First-principles data

C₆H₁₀N₂₀O₆ (P-1, no. 2); r²SCAN+rVV10; CB effective mass me* at 19° from the a* direction 10 m_0; me* at 5° from b 25 m_0
KNa2ScBr6 (R3); r²SCAN+rVV10; electron DOS effective mass 23 m_0; effective density of states in the conduction band at 300 K 2.7e+21 cm^-3; energy difference between the first and second conduction bands 0.01 eV; hole effective mass mh* 15 m_0; density of states effective mass of holes 23 m_0; valence band effective density of states Nv at 300 K 2.8e+21 cm^-3
NbFe₄In (F-43m, no. 216); r2SCAN; calculated VBM–CBM gap 0.0 eV
Sr₂NiWO₆ (C2/m, no. 12); r²SCAN+U; electron DOS effective mass 6.1 m_0; effective density of states in the conduction band at 300 K 3.8e+20 cm^-3; splitting between the lowest CB and the next like-spin CB 0.05 eV; hole effective mass mh* 3.6 m_0; density of states effective mass of holes 4.9 m_0; valence band effective density of states Nv at 300 K 2.7e+20 cm^-3
gamma-TaON, neutral Ta vacancy (VTa), site 4i at 0.19 0 0.8, Ta-rich; r2SCAN; formation energy before relaxation 16.36 eV; variation of the total magnetic moment 1 μB
CaAuIn (P-62m, no. 189); r2SCAN; orbital-resolved DOS at EF for Ca 3d (eV⁻¹ per Ca atom) 0.49; orbital-resolved DOS at EF for Au 5d (eV⁻¹ per Au atom) 0.069; orbital-resolved DOS at EF for In 5s (eV⁻¹ per In atom) 0.035; orbital-resolved DOS at EF for In 5p (eV⁻¹ per In atom) 0.70
ordered LaRhGe₀.₅Si₀.₅ (P4mm, no. 99); r2SCAN; orbital-resolved DOS at EF for La 5d (eV⁻¹ per La atom) 0.52; orbital-resolved DOS at EF for La 4f (eV⁻¹ per La atom) 0.049; orbital-resolved DOS at EF for Rh 4d (eV⁻¹ per Rh atom) 0.43; orbital-resolved DOS at EF for Ge 4s (eV⁻¹ per Ge atom) 0.016; orbital-resolved DOS at EF for Ge 4p (eV⁻¹ per Ge atom) 0.33; orbital-resolved DOS at EF for Si 3p (eV⁻¹ per Si atom) 0.16
Nb2PS10 (P21212), O on S's site, site 4c at 0.19 0.72 0.07, in the growth that favours it most; r²SCAN+rVV10 with HSE06 band edges; defect formation energy with EF halfway between the VBM and CBM 0.60 eV
CuV₂Se₄ (Fd-3m, no. 227); r2SCAN; volume per atom 20 Å3/atom
LaAlCl₆ (Fm-3m, no. 225); AM05; bulk modulus K 40 GPa
CoNiAl₆ (R3m, no. 160); SevenNet-0 (machine-learned potential); volume per atom 15 Å3/atom
K₄Au₃I (R-3m, no. 166); r²SCAN shifted to the HSE06 gap; calculated E_onset − Eg 1.25 eV; direct absorption edge (α = 10 μm⁻¹) 2.80 eV; linear absorption coefficient (direct transitions, 589 nm) 0.00 per μm; photovoltaic efficiency limit of a 0.5 μm film from direct optical transitions 5.4 %
NiCu4Au5 (P4/mmm); r2SCAN; optical dielectric constant (real part, 633 nm) -11; imaginary part of the relative permittivity at 633 nm 11
CrCo₅, film with its surfaces parallel to the (100) planes, about 7 Å thick ({110} on the underlying cubic axes), with Mn for the outermost Co; LDA (remark: doubtful); total magnetic moment per atom 1.3 μ_B/atom
Y3Ni4Ge4 (Immm); r2SCAN; average net Bader charge per Y atom 1.66 e; average net Bader charge per Ni atom -0.38 e; average net Bader charge per Ge atom -0.87 e
YCo₄B (P6/mmm, no. 191), (10-10) face; RPBE (remark: on the YCo side of (10−10), nearest to Co); activation barrier Ea for dissociating gaseous N₂ on the surface, calculated with the RPBE functional 0.09 eV
Ba₂BiMgO₆ (Fm-3m, no. 225), neutral O vacancy (VO), O-rich; r²SCAN+rVV10; E_f -0.2 eV
K₂EuSiSe₅ (P2₁/c, no. 14); r²SCAN+rVV10 shifted to the HSE06 gap; refractive index at 589 nm at 44° to the c axis 2.44; index of refraction along b at a wavelength of 589 nm 2.84; n(589 nm) at 45° from the a axis 3.07
Ag₂ZnSiS₄ (I-42m, no. 121); RS-DDH; calculated smallest direct gap 2.619 eV; vs experiment: Ag2ZnSiS4 (Pc): optical gap = 3.28 eV (at an unstated temperature, by diffuse reflectance spectroscopy)
Ca₂Cu₃Ga₄Si (P-4m2, no. 115); r2SCAN; DOS at EF 0.35 per eV per atom
CoAuO₂ (Cmmm, no. 65); r2SCAN; density 8.35 g/cc; energy relative to the most stable decomposition products 269 meV atom⁻¹; crystal binding energy relative to isolated atoms 4.12 eV atom⁻¹
ordered Mg₀.₅Hg₀.₅O (R-3m, no. 166), +2% uniaxial strain along [1-100], other dimensions held; PBEsol; E_strain 2.005 meV atom⁻¹; uniaxial stress (tension positive) 2.736 GPa
BiInO₃(110) [Pna2₁]/MgS(100) [Fm-3m] heterostructure; r²SCAN+rVV10 with HSE06 band edges; VBO (BiInO₃ relative to MgS) -1.01 eV
Cs₃Cr₂Cl₉ (P6₃/mmc, no. 194); r²SCAN+U+rVV10; electron effective mass 7.50 m_0
KBaNpO4 (I4mm); r2SCAN; magnitude of the Np spin magnetic moment with spin-orbit coupling 1.62 μB; total ms (with SOC) 1.91 μB per formula unit
CaPdSeO₆ (P312, no. 149); r2SCAN; K/G 2.02; vl 6.41 km/s; S-wave velocity VS 3.50 km/s; average speed of sound 3.90 km/s; characteristic Debye temperature Θ 506 K; minimum lattice thermal conductivity 1.4 W m-1 K-1
SrCa₂Ga₂ (P4/mbm, no. 127), (101) face, 7.7 Å film; PBEsol; mean nearest-neighbour distance 2.871 Å; height difference between the highest and lowest nuclei in the film 6.825 Å; closest atom–atom distance 2.479 Å
Sr₃As₂ (R-3c, no. 167); PET-OMat-S (machine-learned potential); volume per atom 38 Å3/atom
HfMnAuRh (F-43m); r2SCAN; volume per atom 17 Å3/atom
Sc₂WO₆ (P4₂/mnm, no. 136), neutral Sc vacancy (VSc), Sc-rich; r2SCAN; formation energy before relaxation 15.65 eV; variation of the total magnetic moment 1 μB
Ca₃SnO(110) [Pm-3m] covered by Li(110) [Im-3m]; r²SCAN+rVV10; closest atomic contact across the interface 1.99 Å; interface dipole potential step ΔV 1.46 eV
BeZnSn₂As₄ (I-42m, no. 121); PBEsol+D3; ΔEf -0.2 eV atom⁻¹